First-principles data

Compound; Symmetry; Functional; Bulk modulus [GPa]; experiment
BaSrSi; F-43m; r2SCAN+rVV10; 27; -
Ca3ScRhO6; R-3c; DFT (r2SCAN); 133; -
La6Ir3Sn; P2_1/m; DFT (r2SCAN); 58; -
Ca7Ge2NbN9; P21/m; DFT (r2SCAN); 99; -
La4ZnGaN; Cmcm; DFT (r2SCAN); 57; -
NaPt2Se3; P-3m1; r2SCAN+rVV10; 40; -
ScVNi2Sn2; Pmn2_1; DFT (r2SCAN); 125; -
monoclinic copper germanium sulfide; Cc; revPBE; 65; -
Pb3H4Br2; P-3m1; DFT-LDA; 32; -
KOs2O6; P-1; DFT (r2SCAN); 103; KOs2O6 (Fd-3m): bulk modulus 154 GPa (295 K, synchrotron powder XRD in a diamond anvil cell to 32.5 GPa)
BaMgTe2; R3m; PBEsol+D3(BJ); 45; -
TiMo3; P4/mmm; DFT (PBEsol); 238; -
LaAgIn; Imm2; DFT (r2SCAN); 60; -
Sr3YCu8O16; P-4; DFT (r2SCAN); 136; -
Co7Zn; Fm-3m; DFT (r2SCAN); 193; -
UIrAl; P-62m; DFT (r2SCAN); 146; -